Measurements on Th3P4 (I-43d, Z = 4, diffraction) yield a cell volume of 636 Å³.

Measurements on HoBi2ClO4 (P4/mmm, 8 atoms per cell, diffraction) yield a cell volume of 132 Å³.

By experiment, one obtains for CrNiO4 (Cmcm, Z = 4, diffraction) a cell volume of 278 Å³.

By experiment, one obtains for ErMnO3 (hexagonal, P63cm, Z = 6) a cell volume of 369 Å³.

By experiment, one obtains for TlCl (CsCl type, Pm-3m, Z = 1, 298 K) a cell volume of 56 Å³.

By experiment, one obtains for Eu3RuO7 (Cmcm, Z = 4, 294 K, diffraction) a cell volume of 579 Å³.

Measurements on C10H14Cl2N2O2Pd (P-1, 31 atoms per cell, 296 K, diffraction) yield a cell volume of 338 Å³.

Measurements on CaSO4 (Cmcm, Z = 4, diffraction) yield a cell volume of 306 Å³.

Measurements on NaCaVO4 (Cmcm, 28 atoms per cell, powder XRD) yield a cell volume of 391 Å³.

Measurements on Sc2FeIr5B2 (Ti3Co5B2 type, P4/mbm, 20 atoms per cell, 298 K) yield a cell volume of 266 Å³.

Measurements on PbVO3 (tetragonal, P4mm, 5 atoms per cell) yield a cell volume of 67 Å³.

Measurements on B3Pb3NO10 (Pnma, 68 atoms per cell, 293 K, diffraction) yield a cell volume of 916 Å³.

By experiment, one obtains for H2C2N (Pna21, Z = 8, 220 K, diffraction) a cell volume of 417 Å³.

Measurements on TiTeAs (Immm, Z = 4, 153 K) yield a cell volume of 240 Å³.

By experiment, one obtains for BAsO4 (tetragonal, I-4, Z = 2) a cell volume of 135 Å³.

By experiment, one obtains for Gd4RhMg (F-43m, Z = 16, single crystal, single-crystal X-ray diffraction) a cell volume of 2630 Å³.

Measurements on LuFe2Si2 (I4/mmm, Z = 2, powder X-ray diffraction) yield a cell volume of 148 Å³.

By experiment, one obtains for BiFeO3 (rhombohedrally distorted perovskite, R3c, 30 atoms per cell, bulk, hexagonal axes) a cell volume of 374 Å³.

By experiment, one obtains for Cs2TiBr6 (K2PtCl6 type, Fm-3m, Z = 4, X-ray powder diffraction) a cell volume of 1210 Å³.

Measurements on NpMn2Si2 (ThCr2Si2 type, I4/mmm, Z = 2) yield a cell volume of 145 Å³.

Measurements on PuPt5 (P6/mmm, Z = 1, quoted from Pearson's handbooks) yield a cell volume of 105 Å³.

By experiment, one obtains for Al2Au (Fm-3m, Z = 4, 293 K, specimen composition Al1.95Au, X-ray diffraction) a cell volume of 216 Å³.

By experiment, one obtains for CuC6N10H20 (P-1, 37 atoms per cell, 296 K, diffraction) a cell volume of 318 Å³.

Measurements on CsCrCl3 (P63mc, 10 atoms per cell, diffraction) yield a cell volume of 284 Å³.

By experiment, one obtains for SmOs4B4 (NdCo4B4 type, P42/n, 18 atoms per cell, X-ray diffraction) a cell volume of 227 Å³.

By experiment, one obtains for LuAg4 (MoNi4 type (D1a), I4/m, 10 atoms per cell, powder) a cell volume of 185 Å³.

Measurements on YbPt3 (Pm-3m, 4 atoms per cell, diffraction) yield a cell volume of 68 Å³.

By experiment, one obtains for Ce6Mg23Ge (Fm-3m, Z = 4, 298 K, powder XRD) a cell volume of 3110 Å³.

By experiment, one obtains for Ho2Mn2O7 (Fd-3m, 88 atoms per cell, powder) a cell volume of 972 Å³.

Measurements on Ta2C (P-3m1, Z = 1, 293 K, diffraction) yield a cell volume of 41 Å³.

By experiment, one obtains for LaClO (P4/nmm, Z = 2, powder X-ray diffraction) a cell volume of 116 Å³.

Measurements on ZrSi (Pnma, Z = 4, diffraction) yield a cell volume of 139 Å³.